When MnTiI5 [P-1] is calculated with r2SCAN+U+rVV10 (remark: the magnetic order is undecided), the largest atomic moment is 4.60 μB, the magnetisation is 0.28 T and the lead of parallel spins over the best other order is 0.0 meV per magnetic atom.
We ran r2SCAN+U on monoclinic ferric arsenate (FeAsO4) [P2_1/c] and found that its largest atomic moment is 3.88 μB, its magnetisation is 0.00 T and its lead of parallel spins over the best other order is -33 meV per magnetic atom.
When tetragonal MnFe2O2F4 [P-42_1m] is calculated with r2SCAN+U, the largest atomic moment is 4.20 μB, the magnetisation is 0.00 T and the lead of parallel spins over the best other order is -149.8 meV per magnetic atom.
When orthorhombic MnCoP2 [Pmc2_1] is calculated with r²SCAN, the largest atomic moment is 1.79 μB, the magnetisation is 0.00 T, the size of the spin polarisation at Fermi level is 0.0 % and the lead of parallel spins over the best other order is -6 meV per magnetic atom.
When cubic Co2HfIn [Fm-3m] is calculated with r²SCAN, the largest atomic moment is 1.38 μB, the magnetisation is 0.00 T, the size of the spin polarisation at Fermi level is 0.0 % and the lead of parallel spins over the best other order is -88 meV per magnetic atom.
We ran HSE on CsLiMn2As2 [P4mm] and found that its largest atomic moment is 4.22 μB, its magnetisation is 0.00 T and its lead of parallel spins over the best other order is -333 meV per magnetic atom.
When tetragonal UON [P4_2/mmc] is calculated with r²SCAN, the largest atomic moment is 0.98 μB, the magnetisation is 0.31 T and the lead of parallel spins over the best other order is 6 meV per magnetic atom.
As measured, NiPS3 (C2/m) has an ordered moment of 1.05 μB (monoclinic layered honeycomb, for Ni, quoted from earlier experiment). We ran r²SCAN on NiPS3 [C2/m] and found that its largest atomic moment is 1.40 μB, its magnetisation is 0.00 T and its lead of parallel spins over the best other order is -54 meV per magnetic atom.
In the lab, CrF2 (P21/c) shows an ordered moment of 3.96 μB (distorted rutile, for Cr). We ran r²SCAN on monoclinic chromium(II) fluoride (CrF2) [P2_1/c] and found that its largest atomic moment is 3.10 μB, its magnetisation is 1.19 T and its lead of parallel spins over the best other order is 1.4 meV per magnetic atom.
When cubic Cs2RuCl7 [Fm-3m] is calculated with r2SCAN+rVV10 (remark: the magnetic order is undecided), the largest atomic moment is 1.83 μB, the magnetisation is 0.12 T, the size of the spin polarisation at Fermi level is 97 % and the lead of parallel spins over the best other order is 2.3 meV per magnetic atom.
We ran r2SCAN+U on triclinic cobalt(III) oxide (Co2O3) [P-1] and found that its largest atomic moment is 2.93 μB and its magnetisation is 1.01 T.
When trigonal Fe5Co4Si3 [P3m1] is calculated with r²SCAN, the largest atomic moment is 2.94 μB, the magnetisation is 1.44 T, the size of the spin polarisation at Fermi level is 80 % and the lead of parallel spins over the best other order is 47 meV per magnetic atom.
We ran r²SCAN on tetragonal RbMnTe2 [I-4m2] and found that its largest atomic moment is 4.16 μB, its magnetisation is 0.33 T, its size of the spin polarisation at Fermi level is 100 % and its lead of parallel spins over the best other order is 31 meV per magnetic atom.
When orthorhombic ZrCrGe [Pnma] is calculated with GGA-PBE, the largest atomic moment is 1.92 μB, the magnetisation is 0.00 T, the size of the spin polarisation at Fermi level is 0.0 % and the lead of parallel spins over the best other order is -32 meV per magnetic atom.
When tetragonal MnOF [P4_12_12] is calculated with r2SCAN+rVV10, the largest atomic moment is 3.26 μB, the magnetisation is 0.00 T and the lead of parallel spins over the best other order is -4 meV per magnetic atom.
When K4MnPd3F12 [P-1] is calculated with HSE, the largest atomic moment is 4.20 μB and the magnetisation is 0.11 T.